Computed values

crystal; symmetry; method; result; observed
Co2MnGe; Fm-3m; revPBE+D3; "Co spin moment 1.04 μB; Mn spin moment 2.94 μB"; ordered moment 0.75 μB (for Co, spin moment, neutron scattering), ordered moment 3.6 μB (L21, for Mn)
CoPS3; C2/m, monoclinic; r2SCAN; Co spin moment 2.45 μB; ordered moment 3.4 μB (monoclinic layered van der Waals, for Co, neutron diffraction)
Heusler Co2FeSi; -; vdW-DF-cx; "Co spin moment 1.33 μB; Fe spin moment 2.73 μB"; ordered moment 1.2 μB (L2_1 full Heusler, for Co, 300 K, XMCD at L2), ordered moment 2.6 μB (L2_1 full Heusler, for Fe, 300 K, XMCD at L2)